First-principles data

r²SCAN+D3 predicts that cubic potassium fluoride (KF) in Fm3̄m has a ΔEf of -2.98 eV per atom. Experimentally, KF (Fm-3m) has a formation enthalpy of -567 kJ/mol (298.15 K, National Bureau of Standards evaluated thermochemical data). rev-vdW-DF2 predicts that CsRb2I2 in P-3m1 has a ΔEf of -1.20 eV per atom. r²SCAN+rVV10 predicts that monoclinic Tl₃Nd₂DyS₆ in C2/m has a ΔEf of -1.70 eV per atom. MACE-MPA-0 (machine-learned potential) gives trigonal CaLi₂As₂ in P3̄m1 a ΔEf of -0.58 eV per atom.